Simulation summary

[r2SCAN + SOC] FeIr6Ga intermetallic in P4/mmm: anisotropy constant K = -12.6 MJ/m³, E_MAE = -8.8 meV per magnetic atom, μ₀M_spin = 0.36 T
[r2SCAN meta-GGA] BaRh2In9 intermetallic in P6/mmm: Bader volume averaged over Ba sites = 31.5 Å3, Bader volume averaged over Rh sites = 20.6 Å3, Bader volume averaged over In sites = 24.8 Å3
[r2SCAN meta-GGA] Ag7Zn3 intermetallic in C2/m: mean atoms-in-molecules (AIM) charge on Ag = -0.13 e, mean atoms-in-molecules (AIM) charge on Zn = 0.31 e
[DD-RSH-CAM] trirutile ZnTa2O6, W dopant on a Ta site (WTa): E(−2/−3) - E_VBM = 5.25 eV
[r2SCAN+rVV10 with HSE06 band edges] ZrMo2O8 in C2/m, Mo on Zr's site, in the growth that favours it most: charge-state +2 formation energy (EF at the VB maximum) = -4.58 eV, charge-state +1 formation energy (EF at the VB maximum) = -2.04 eV, charge-state 0 formation energy (EF at the VB maximum) = 0.87 eV, charge-state -1 formation energy (EF at the VB maximum) = 4.18 eV, charge-state -2 formation energy (EF at the VB maximum) = 9.36 eV
[MACE-MPA-0 (machine-learned potential)] TiMnFePt intermetallic in F-43m: polycrystalline longitudinal sound velocity = 4.784 km/s, shear sound speed (polycrystalline) = 2.143 km/s, elastic-constant Debye temperature TD = 297.1 K
[PBEsol ΔSCF, scaled to measurement] SrCa2AlO4F in I4/mcm, site: Sr: estimated lowest 4f→5d absorption energy of Ce³⁺ = 4.53 eV
[HSE06 hybrid DFT] ordered In1.5Ga0.5O3 in Ia-3, In 3d5/2 XPS peak: EB measured from E_VBM = 439.25 eV
[r2SCAN+rVV10] InAs(100)/YInO3(10-10): work of separation = 1.20 J m-2, shortest distance across the interface = 2.12 Å, interface dipole potential = 1.03 eV
[HSE06 hybrid DFT] L12 Pd3Sn in Pm-3m, Sb substituting for Pd, 1 in 24 (remark: doubtful: it includes the strain energy of another functional's geometry): substitution energy = 1.27 eV
[r2SCAN+rVV10] PbGa2HfCl8 in P2/m: electric field gradient (EFG) Vzz at lead nuclei = 15.8 ×10²¹ V/m², EFG asymmetry (Pb) = 0.82, electric field gradient (EFG) Vzz at gallium nuclei = 4.45 ×10²¹ V/m², EFG asymmetry (Ga) = 0.43, abs(CQ) for Ga = 18.4 MHz, highest ν_NQR(Ga) = 9.47 MHz
[SevenNet-l3i5 (machine-learned potential)] Cu2PS4 in I-42m: arithmetic mean of the Voigt and Reuss shear moduli = 13.01 GPa, modulus of elasticity (Hill average) = 35.26 GPa, C11 = 48.32 GPa, C12 = 29.95 GPa, C13 = 41.22 GPa, C33 = 60.07 GPa
[MACE-MPA-0 (machine-learned potential)] PbZn3Se4 (lead zinc selenide) in P-43m: lowest zone-centre optic mode frequency (negative when imaginary) = 29.04 1/cm
[r2SCAN meta-GGA] FeNi4Zn5 in P4/mmm: electronic DOS at the Fermi energy = 0.35 per eV per atom
[r2SCAN+rVV10] V2P4S13 in P-1: highest phonon frequency ω_max = 647 1/cm, mean vibrational frequency = 279 1/cm, Debye temperature from the mean phonon frequency = 535 K, largest gap in the vibrational density of states (VDOS) = 39 1/cm, energy of zero-point lattice vibrations = 51.9 meV per atom, gravimetric heat capacity at constant volume (298 K) = 0.617 kJ/(kg K)
[r2SCAN meta-GGA] Sr2PdTeO6 in C2/m: electric field gradient (EFG) Vzz at strontium nuclei = -8.09 ×10²¹ V/m², EFG asymmetry (Sr) = 0.57, abs(CQ) for Sr = 59.7 MHz, highest ν_NQR(Sr) = 9.68 MHz, electric field gradient (EFG) Vzz at tellurium nuclei = -11.2 ×10²¹ V/m², EFG asymmetry (Te) = 0.01